Calculated properties

Calculations on Ce2FeIr3Si4 (P-4m2, #115) with r2SCAN yield a states at the Fermi level of 0.45 per eV per atom.
Calculations on the Zr_Y defect in γ-Y2Si2O7 with HSE06 yield a transition level above valence band (+1/0) of 5.23 eV, a transition level below conduction band (+1/0) of 1.50 eV, a transition level above valence band (0/-1) of 6.55 eV and a transition level below conduction band (0/-1) of 0.18 eV.
With PBEsol, we obtain for Mg3WN3 (Cmcm) an elastic Debye temperature of 559.9 K.
Calculations on ordered Cs0.5Li0.5Br (P4/nmm, #129) with r2SCAN+rVV10 yield a bulk modulus of 18 GPa.
Calculations on SrAlB2O6 (R-3, #148) (under 2 GPa) with r2SCAN yield a density of states within about 0.2 eV of the Fermi level of 0.770 states/eV per atom.
With r2SCAN, we obtain for Zr3Fe4Ge2Si2 (Immm, #71) a field gradient Vzz (Si) of -2.56 ×10²¹ V/m² and a field gradient's asymmetry (Si) of 0.02.
Calculations on YSc2Rh4Zn (R-3m, #166) with r2SCAN yield a field gradient Vzz (Zn) of -1.16 ×10²¹ V/m², a field gradient's asymmetry (Zn) of 0.00, a quadrupole coupling size (Zn) of 3.44 MHz and a highest NQR line (Zn) of 1.03 MHz.
With r2SCAN, we obtain for the (10-11) surface of Hf3Zr9O4 (R32) a surface energy of 2.01 J/m².
Calculations on GeN4H10F6 (P21/c, #14) with r2SCAN+rVV10 yield a bulk over shear modulus of 1.73, a longitudinal sound speed of 4.49 km/s, a transverse sound speed of 2.56 km/s, a mean sound speed of 2.85 km/s, a Debye temperature of 429 K and a minimum lattice thermal conductivity of 1.4 W/(m K).
With r2SCAN+rVV10, we obtain for C11H18BNO5 (P21, #4) an electron mass (along a) of 1.6 m_e and an electron mass (along b) of 2.3 m_e.
Calculations on cubic LaH2 with revPBE+D3 yield a volume of 14.5 Å³ per atom. As measured, LaH2 (Fm-3m) has a volume of 15.17 Å³/atom (diffraction).
With r2SCAN, we obtain for LiYZnAs2 (P3m1, #156) a density of 5.11 g/cm³, an energy above competing phases of 33 meV/atom and a cohesive energy of 3.65 eV/atom.